Measurements on ZnS (hexagonal, P63mc, 4 atoms per cell) yield a unit cell volume of 79.18 Å³.
By experiment, one obtains for N2H12CuC4O6 (C2/c, Z = 4, diffraction) a unit cell volume of 851.1 Å³.
By experiment, one obtains for CeSF (P4/nmm, Z = 2) a unit cell volume of 110.8 Å³.
Measurements on HgS (sphalerite, F-43m, 8 atoms per cell, 298 K) yield a unit cell volume of 200.4 Å³.
Measurements on UTl3 (Pm-3m, 4 atoms per cell, diffraction) yield a unit cell volume of 103 Å³.
By experiment, one obtains for LaNi2Ge2 (ThCr2Si2-type body-centred tetragonal, I4/mmm, Z = 2, 300 K, powder XRD) a unit cell volume of 173.5 Å³.
Measurements on FeCuS2 (I-42d, 16 atoms per cell, diffraction) yield a unit cell volume of 291.6 Å³.
Measurements on Ti(CoO2)2 (alloy, Fd-3m, Z = 8, powder XRD) yield a unit cell volume of 603.4 Å³.
Measurements on MgWN2 (P63/mmc, 8 atoms per cell, laboratory powder XRD) yield a unit cell volume of 77.68 Å³.
By experiment, one obtains for Gd (hexagonal, P63/mmc, 2 atoms per cell) a unit cell volume of 66.32 Å³.
Measurements on Mn2As2O7 (C2/m, Z = 2, 295 K, diffraction) yield a unit cell volume of 276.6 Å³.
Measurements on Sr2NF (Fd-3m, Z = 16, single crystal, single-crystal X-ray diffraction) yield a unit cell volume of 1222 Å³.
By experiment, one obtains for ZnCuTeCl2O3 (Pccn, 64 atoms per cell, diffraction) a unit cell volume of 1180 Å³.
By experiment, one obtains for KB21H18 (C2, 160 atoms per cell, diffraction) a unit cell volume of 1500 Å³.
Measurements on Ag2H12C6N3Cl (Pna21, Z = 4, 293 K, diffraction) yield a unit cell volume of 1079 Å³.
By experiment, one obtains for Li13P4N10Cl3 (Fm-3m, 240 atoms per cell, 298 K, diffraction) a unit cell volume of 2704 Å³.